DFT results

crystal & space group & system & theory & remark & calculated Eg [eV] & experiment \\
\hline
Ni2Pd9Pt & P4/mmm & - & HSE06 & - & 0.00 & - \\
TiMo4 & I4/m & - & HSE06 & - & 0.00 & - \\
Sc4O & Cmce & - & HSE06 & - & 0.00 & - \\
MoO3 & Amm2 & - & HSE06 & - & 2.74 & MoO3 (orthorhombic alpha-MoO3, Pnma): band gap 3.2 eV \\
cubic CdS & F-43m & sheared by +4.5% between the [110] and [001] axes & evGW@r2SCAN & - & 2.38 & unstrained CdS (zincblende, F-43m): band gap 2.31 eV (direct) \\
Sr3Fe3Si2SbO14 & P321 & spins 120° order & r2SCANh & - & 3.68 & - \\
SmPtAs & P63/mmc & - & HSE06 & 4f levels left out & 0.00 & - \\
Al2O3 & P21/m & - & r²SCAN & - & 4.64 & Al2O3 (sapphire, R-3c): band gap 9.25 eV \\
MnSc2O4 & Fd-3m & - & HSE06 & - & 4.48 & - \\
KTlPuCl6 & P-31c & - & HSE06 & - & 2.08 & - \\
Ni0.5Mg0.5MoO4 & P2/c & random alloy & HSE06 & - & 3.50 & - \\
C16H11IO & P1 & under 2 GPa & DD-PBE0 & - & 3.35 & - \\
Y3ScC2Se2 & P3m1 & - & HSE06 & - & 0.42 & - \\
LaPd2SnBi & P4/nmm & - & HSE06 & - & 0.00 & - \\
B3NP2 & Imm2 & +3% uniaxial deformation along [010] & GLLB-SC & - & 0.99 & - \\
C6H4F8N2P4 & P-1 & - & HSE06 & - & 5.15 & - \\